Simulation summary

At the r2SCAN level, the HgBeS₂ (100) surface (Pna2₁) (top layer S, then Hg, from the bulk band edges) shows a surface ionization potential (IP) of 6.20 eV.
According to r2SCAN, α-MnS (Fm-3m) has an effective mass of electrons of 1.50 m0.
According to r2SCAN, RbPd(SO₄)₂ (C2/m) has an E_f of -1.38 eV atom⁻¹.
At the r2SCAN level, Ca₃LaCo₈P₈ (P4/mmm) shows a worst-axis ρ0λ of 18.3 ×10⁻¹⁶ Ω m² and a current spin polarisation P of 29 %.
At the r2SCAN level, BaGd₂ZnO₅ (Pnma) shows a zz component of the Ba electric-field-gradient tensor in its principal axis system of 11.5 ×10²¹ V/m², an asymmetry parameter of the electric field gradient at Ba of 0.09, a magnitude of the Ba quadrupole coupling constant of 65.7 MHz, a highest-frequency Ba NQR line of 32.9 MHz, a zz component of the Zn electric-field-gradient tensor in its principal axis system of 4.06 ×10²¹ V/m² and an asymmetry parameter of the electric field gradient at Zn of 0.13.
At the HSE06 level, a random mixed crystal of Cu₂ZnSn₀.₆₂₅Ge₀.₃₇₅S₄ (Pmn2₁) shows a calculated fundamental gap including spin–orbit effects of 1.41 eV and a calculated Eg bowing factor of 0.11 eV.
According to r2SCAN+U, CaFe₂O(BO₃)₂ (R32) has a mean atomic spin moment of iron including its induced spin density of 5 μ_B.
As measured, Cs4PbCl6 (R-3c) has an optical gap of 4.32 eV (polycrystal, optical absorption). At the HSE06 level, Cs4PbCl6 (R-3c) shows a calculated Eg (direct) of 5.20 eV and a calculated fundamental gap including spin–orbit effects of 4.47 eV.